First-principles data

crystal, space group, system, theory, remark, highest Γ-point phonon frequency [cm-1], expt.
hexagonal lead aluminate, "P6_322, #182", -, DFT (LDA), without LO-TO splitting, 1029, -
Pd2NiSn, P4/nmm, -, PET-OMat-S (machine-learned potential), without LO-TO splitting, 215, -
orthorhombic Ni1 O9 P2 W1, "Pnma, #62", -, r2SCAN+U, without LO-TO splitting, 1212, -
WC-type zirconium monosulfide, -, +1% (10-10) biaxial strain, DFT-HSE06, without LO-TO splitting, 329, -
monoclinic Ir4 Si5, "P2_1/m, #11", -, DFT-r2SCAN, without LO-TO splitting, 486, -
orthorhombic carbon diselenide, "Pnma, #62", -, PET-OMat-S+D3(BJ) (machine-learned potential), without LO-TO splitting, 1296, -
15R-SiC, R3m, at 20 GPa, DFT-r2SCAN, without LO-TO splitting, 1025, "SiC (15R, R3m) at ambient pressure: highest zone-centre phonon = 965 cm⁻¹ (Raman)"
tetragonal Ca1 N1 Ru1, "P4_2/mmc, #131", -, PET-OMAD-S (machine-learned potential), without LO-TO splitting, 723, -
α-cristobalite-like carbon dioxide, -, -, DFT-PBEsol, without LO-TO splitting, 1246, "CO2 (alpha-CO2 (cubic), Pa-3): highest zone-centre phonon = 2344 cm⁻¹ (film, 65 K, infrared transmission spectroscopy)"
NbIr, P4/mmm, -0.8% biaxial strain in the (110) plane, DFT-HSE06, without LO-TO splitting, 215, -
rhombohedral As2 Br1 Ca4 I1, "R-3m, #166", -, DFT-r2SCAN, without LO-TO splitting, 238, -
monoclinic sodium yttrium chloride, "P2_1/c, #14", -, r2SCAN+rVV10, without LO-TO splitting, 280, -
orthorhombic As3 Ga3 In1 Sb1, "Amm2, #38", -, SevenNet-0 (machine-learned potential), without LO-TO splitting, 211, -
hexagonal B1 Mg1 Rh3, "P6_3/mmc, #194", -, PET-OMAD-S (machine-learned potential), without LO-TO splitting, 662, -
tetragonal Ga1 Ge1 Na1 O4, "I-4, #82", -, DFT-PBEsol, without LO-TO splitting, 814, -
triclinic Ag1 Cu3 F7, "P-1, #2", -, DFT-r2SCAN, without LO-TO splitting, 485, -